Computed values

## thorium diantimonide (ThSb₂) [P4/nmm]
r2SCAN+rVV10 results
cell volume per atom: 29.5 Å^3/atom
observed: volume = 28.97 Å³/atom (diffraction)

## Zn2STe [P-4m2], +1.2% biaxial strain in the (001) plane
DFT-PBEsol results
out-of-plane strain normal to (001): -1.448 %

## CaPb₃Se₄ [Pm-3m]
PET-OMAD-S (machine-learned potential) results
cell volume per atom: 27.8 Å^3/atom

## Ta2CAs [P63/mmc]
DFT (r2SCAN) results
ΔE_f: -0.60 eV/atom

## gray antimony (Sb), -2% biaxial strain in the (0001) plane
PET-OMAD-S (machine-learned potential) results
cell volume per atom: 29.2 Å^3/atom
observed: unstrained Sb (R-3m): volume = 30.20 Å³/atom (diffraction)

## Tl₂WF₆ [I4/mmm]
r2SCAN+rVV10 results
D_calc: 7.59 g/cm³
formation energy with respect to competing phases: 24 meV atom⁻¹
cohesive energy: 4.39 eV/atom

## Na₃LiPb [R3m]
r2SCAN+rVV10 results
ΔE_f: -0.19 eV/atom

## Hf₂S₃Se [P3m1], at 2 GPa
DFT (LDA) results
remark: doubtful: the gap is so narrow that the bands may be inverted
directionally averaged hole effective mass (harmonic mean): 0.269 mₑ